| Formula | Space group | Case | Theory | Remark | Cell volume per atom [Å³ per atom] | measured |
|---|---|---|---|---|---|---|
| Zr2I3Cl3 | P-62m, hexagonal | - | r2SCAN+rVV10 | - | 34.9 | - |
| ScTi3N5 | P3m1, trigonal | - | r2SCAN | - | 10.8 | - |
| CuYTe2 | I-42d, tetragonal | - | PBEsol | - | 31.9 | - |
| Al2PON3 | P21/m, monoclinic | - | r2SCAN | - | 10.9 | - |
| sodium β-alumina | P63/mmc, hexagonal | - | LDA | - | 10.3 | volume 10.53 Å³/atom (diffraction) |
| Sc5SnS4 | I4/m | - | r2SCAN | - | 19.3 | - |
| NaLa2AlS5 | Cmc21, orthorhombic | - | r2SCAN | - | 22.6 | - |
| Fr2KSb | Pmn21, orthorhombic | - | r2SCAN+rVV10 | - | 45.9 | - |
| Bi4SSe5 | C2/m, monoclinic | - | PET-OMat-S (machine-learned potential) | - | 31.6 | - |
| Ni6RhZn | P4/mmm | - | r2SCAN | - | 11.3 | - |
| cubic CaTiO3 | Pm-3m | - | r2SCAN | - | 11.5 | CaTiO3 (Pnma): volume 11.17 Å³/atom (298 K, diffraction) |
| Ge5OSe4 | P-3 | - | r2SCAN+rVV10 | - | 22.3 | - |
| yttrium dicarbide | C2/c, monoclinic | - | r2SCAN | - | 14.1 | YC2 (I4/mmm): volume 13.95 Å³/atom (diffraction) |
| WRu2Ni | P4/mmm | -1% uniaxial strain along [001] | r2SCAN | - | 13.3 | - |
| Ir2Zn3 | R-3m | - | r2SCAN+SOC | - | 13.7 | - |
| CaFeSi2 | Cmcm, orthorhombic | external pressure of 7.5 GPa | MACE-MPA-0 (machine-learned potential) | - | 16.1 | - |
| Sr3Hg3Sb4 | I-43d, cubic | - | r2SCAN | - | 29.9 | - |
| WSe3O12 | C2 | - | PET-MAD-S 1.6 (machine-learned potential) | - | 9.7 | - |
| zinc orthogermanate | I-42d, tetragonal | external pressure of 9 GPa | PBEsol | - | 11.0 | Zn2GeO4 (R-3) at ambient pressure: volume 13.41 Å³/atom (diffraction) |
| In2NSb | R3m | - | vdW-DF-C09 | - | 24.3 | - |
| Li2SrPuO6 | R-3 | - | r2SCAN | - | 13.7 | - |
| Fe2CrCSn | P4/mmm, tetragonal | -3% uniaxial deformation along [001] | mBEEF | - | 11.9 | - |
| PtSe2O6F2 | P-3, trigonal | - | LDA | doubtful: it relaxed to a cell whose proportions differ from the given one's by over 8% | 12.7 | - |
| B1 yttrium(III) nitride | - | (110) plane strained biaxially by +1.6% | PBEsol | - | 14.7 | unstrained YN (Fm-3m): volume 14.50 Å³/atom (diffraction) |
| Hf3PtSe8 | P1, triclinic | (001) plane strained biaxially by -3% | r2SCAN+D3(BJ) | - | 23.4 | - |
| Ca3PbH2 | Cmcm, orthorhombic | - | r2SCAN | - | 22.3 | volume 22.45 Å³/atom (296 K, diffraction) |
| PX-phase PbTiO3 | I4/m | at 5 GPa | r2SCAN | - | 13.8 | PbTiO3 (I4/m) at ambient pressure: volume 14.65 Å³/atom (293 K, diffraction) |
| aluminium monoxycarbide | P-4m2, tetragonal | - | LDA | - | 10.9 | - |
| C16H20Fe4MoN4O20 | I-42m, tetragonal | - | r2SCAN+rVV10 | - | 10.0 | - |
| ferric orthophosphate | Pbca, orthorhombic | - | r2SCAN+U | - | 15.9 | volume 15.67 Å³/atom (295 K, diffraction) |
| Ba3Nb6Si4O26 | P-62m, hexagonal | - | r2SCAN | - | 14.0 | volume 14.04 Å³/atom (diffraction) |
| SnCo2SeS2 | C2/m, monoclinic | - | r2SCAN+rVV10 | - | 16.5 | - |